DFT (PBEsol) gives In2CoNiSn2 (R3m) a mean atomic volume of 19.1 Å^3/atom.

GFN1-xTB (tight binding) predicts that In5Al3P8 (R3m) has a mean atomic volume of 24.6 Å^3/atom.

DFT (LDA) predicts that LaGaSe2 (P2_1, No. 4) (under biaxial strain of +1% in the (001) plane) has a mean atomic volume of 23.7 Å^3/atom.

DFT (r2SCAN) gives W3IrC2 (P-6m2, No. 187) a mean atomic volume of 12.0 Å^3/atom.

PET-OMat-S (machine-learned potential) predicts that TiIn3 (I4/mmm, No. 139) has a mean atomic volume of 21.6 Å^3/atom.

SevenNet-l3i5 (machine-learned potential) predicts that Cd2Si2P3Sb (C2) has a mean atomic volume of 23.9 Å^3/atom.

hybrid DFT (HSE06) gives ordered Mn2In0.5Al0.5 (Cmmm, No. 65) (remark: doubtful: it relaxed to a cell whose proportions differ from the given one's by over 8%) a mean atomic volume of 12.4 Å^3/atom.

DFT (r2SCAN) gives KBaPb2Hf2TiTaS12 (Pm, No. 6) a mean atomic volume of 23.5 Å^3/atom.

DFT (r2SCAN) gives YRuSi (P4/nmm) a mean atomic volume of 19.2 Å^3/atom.

DFT (r2SCAN) predicts that Mn3Se2S4 (Pbca, No. 61) has a mean atomic volume of 19.7 Å^3/atom.

DFT (r2SCAN) gives K5La4HO8 (P-1, No. 2) a mean atomic volume of 18.8 Å^3/atom.

MACE-MPA-0 (machine-learned potential) predicts that CaAgMgSi2 (I-4m2, No. 119) has a mean atomic volume of 20.0 Å^3/atom.

r²SCAN+U gives TlNiTcF6 (Imma, No. 74) a mean atomic volume of 15.5 Å^3/atom.

DFT (PBEsol) predicts that Ti2NbBi (P4_2/mmc, No. 131) has a mean atomic volume of 18.3 Å^3/atom.

In experiments on Na2Ti3O7 (P21/m), the volume is 12.16 Å³/atom (diffraction). revTPSS predicts that Na2Ti3O7 (P21/m) has a mean atomic volume of 12.2 Å^3/atom.

DFT (r2SCAN) gives Nb4CN3 (Pm-3m, No. 221) a mean atomic volume of 10.9 Å^3/atom.

DFT (r2SCAN) predicts that ordered In0.8Al0.2N (R3m, No. 160) (-4.5% uniaxial strain parallel to [1-100]) has a mean atomic volume of 14.3 Å^3/atom.

DFT (r2SCAN) predicts that Ti8WGa2 (C2/m, No. 12) has a mean atomic volume of 16.5 Å^3/atom.

PET-OMAD-S (machine-learned potential) predicts that Cu4Zn3 (Immm) has a mean atomic volume of 12.1 Å^3/atom.

DFT (r2SCAN) gives ScHf3Al8 (P3m1) a mean atomic volume of 17.3 Å^3/atom.

In the lab, ScCo3B2 (P6/mmm) shows a volume of 10.27 Å³/atom (diffraction). DFT (r2SCAN) gives ScCo3B2 (P6/mmm, No. 191) a mean atomic volume of 10.1 Å^3/atom.

DFT (r2SCAN) predicts that TiMo2N4 (Pbcn, No. 60) has a mean atomic volume of 10.4 Å^3/atom.

Experimentally, NaVSi2O6 (C2/c) has a volume of 10.67 Å³/atom (296 K, diffraction). r²SCAN+U predicts that NaVSi2O6 pyroxene has a mean atomic volume of 10.7 Å^3/atom.

SCAN+rVV10 predicts that CaSe2 (C2/m, No. 12) has a mean atomic volume of 29.3 Å^3/atom.